{"formula": "L10 CuNi", "xc": "r2SCAN meta-GGA", "remark": "doubtful", "density of electronic states g(E) within roughly 0.2 eV on either side of the Fermi level [states/eV per atom]": 1.043}
{"formula": "Ga2Sr", "sg": "P6/mmm, No. 191", "xc": "optB88-vdW", "density of electronic states g(E) within roughly 0.2 eV on either side of the Fermi level [states/eV per atom]": 0.435, "Fermi velocity averaged over the Fermi surface [10⁵ m/s]": 5.315}
{"formula": "cubic ZrC", "case": "external pressure of 1.5 GPa", "xc": "GGA-PBE", "density of electronic states g(E) within roughly 0.2 eV on either side of the Fermi level [states/eV per atom]": 0.151, "Fermi velocity averaged over the Fermi surface [10⁵ m/s]": 5.646}
{"formula": "Be", "sg": "P63/mmc, No. 194", "xc": "r2SCAN meta-GGA", "density of electronic states g(E) within roughly 0.2 eV on either side of the Fermi level [states/eV per atom]": 0.071, "isotropically averaged Drude plasma energy [eV]": 6.044, "ab-plane unscreened plasma frequency [eV]": 6.449, "ħω_p,c [eV]": 5.136, "direction-averaged ρλ [10⁻¹⁶ Ω m²]": 18.24, "in-plane ρλ product [10⁻¹⁶ Ω m²]": 16.45}
{"formula": "NbZr3N4", "sg": "P4/mmm, No. 123", "xc": "PW91", "density of electronic states g(E) within roughly 0.2 eV on either side of the Fermi level [states/eV per atom]": 0.364}
{"formula": "PtRuHfSi2", "sg": "I-4m2, No. 119", "xc": "r2SCAN meta-GGA", "density of electronic states g(E) within roughly 0.2 eV on either side of the Fermi level [states/eV per atom]": 0.338, "Voigt–Reuss–Hill shear modulus [GPa]": 97.82, "polycrystalline Young's modulus (Hill) [GPa]": 254.6, "single-crystal elastic constant C11 [GPa]": 330.8, "single-crystal elastic constant C12 [GPa]": 161.1, "single-crystal elastic constant C13 [GPa]": 139.5}
{"formula": "rutile-type RuO2", "case": "+0.5% uniaxial strain parallel to [110]", "xc": "GGA-PBE", "density of electronic states g(E) within roughly 0.2 eV on either side of the Fermi level [states/eV per atom]": 0.605, "energy difference ΔE with respect to the unstrained lattice [meV/atom]": 0.286, "uniaxial stress (+ tensile, − compressive) [GPa]": 2.047}
{"formula": "HfZr2C3", "sg": "P-3m1, No. 164", "case": "lattice parameters set to Zr2TiC3 values", "xc": "rev-vdW-DF2", "density of electronic states g(E) within roughly 0.2 eV on either side of the Fermi level [states/eV per atom]": 0.142}
{"formula": "AlCuPt2", "sg": "P3m1, No. 156", "xc": "GGA-PBEsol", "density of electronic states g(E) within roughly 0.2 eV on either side of the Fermi level [states/eV per atom]": 0.375, "Fermi velocity averaged over the Fermi surface [10⁵ m/s]": 6.170, "Voigt–Reuss–Hill shear modulus [GPa]": 77.24, "polycrystalline Young's modulus (Hill) [GPa]": 205.9, "single-crystal elastic constant C11 [GPa]": 323.2, "single-crystal elastic constant C12 [GPa]": 154.6}
{"formula": "L11 PtCu", "sg": "R-3m", "xc": "GGA-PBEsol", "density of electronic states g(E) within roughly 0.2 eV on either side of the Fermi level [states/eV per atom]": 0.424, "Fermi velocity averaged over the Fermi surface [10⁵ m/s]": 7.397, "isotropically averaged Drude plasma energy [eV]": 7.083, "ab-plane unscreened plasma frequency [eV]": 7.932, "ħω_p,c [eV]": 4.968, "direction-averaged ρλ [10⁻¹⁶ Ω m²]": 8.015}
{"formula": "NbHfC", "sg": "R3m, No. 160", "xc": "optB88-vdW", "density of electronic states g(E) within roughly 0.2 eV on either side of the Fermi level [states/eV per atom]": 0.671, "Fermi velocity averaged over the Fermi surface [10⁵ m/s]": 3.769}
{"formula": "Ta", "sg": "Im-3m, No. 229", "case": "biaxially strained by -0.5% in the (001) plane", "xc": "r2SCAN meta-GGA", "density of electronic states g(E) within roughly 0.2 eV on either side of the Fermi level [states/eV per atom]": 1.247, "Fermi velocity averaged over the Fermi surface [10⁵ m/s]": 6.218, "isotropically averaged Drude plasma energy [eV]": 8.901, "ab-plane unscreened plasma frequency [eV]": 8.945, "ħω_p,c [eV]": 8.813, "direction-averaged ρλ [10⁻¹⁶ Ω m²]": 4.311, "lab value": "unstrained Ta (Im-3m): plasma energy = 6.2 eV"}
{"formula": "Pt", "sg": "Fm-3m, No. 225", "xc": "WC", "density of electronic states g(E) within roughly 0.2 eV on either side of the Fermi level [states/eV per atom]": 1.761, "Fermi velocity averaged over the Fermi surface [10⁵ m/s]": 4.384, "isotropically averaged Drude plasma energy [eV]": 8.886, "direction-averaged ρλ [10⁻¹⁶ Ω m²]": 3.461, "lab value": "plasma energy = 5.15 eV (Drude fit by eye to infrared optical constants)"}
{"formula": "AlNb3", "sg": "Immm, No. 71", "xc": "GGA-PBE", "density of electronic states g(E) within roughly 0.2 eV on either side of the Fermi level [states/eV per atom]": 1.008, "Fermi velocity averaged over the Fermi surface [10⁵ m/s]": 3.183}
{"formula": "AlCuAu2", "sg": "I-4m2, No. 119", "xc": "DFT-LDA", "density of electronic states g(E) within roughly 0.2 eV on either side of the Fermi level [states/eV per atom]": 0.233}
{"formula": "NaIn", "sg": "Fd-3m", "xc": "optB88-vdW", "density of electronic states g(E) within roughly 0.2 eV on either side of the Fermi level [states/eV per atom]": 0.256, "Fermi velocity averaged over the Fermi surface [10⁵ m/s]": 7.427}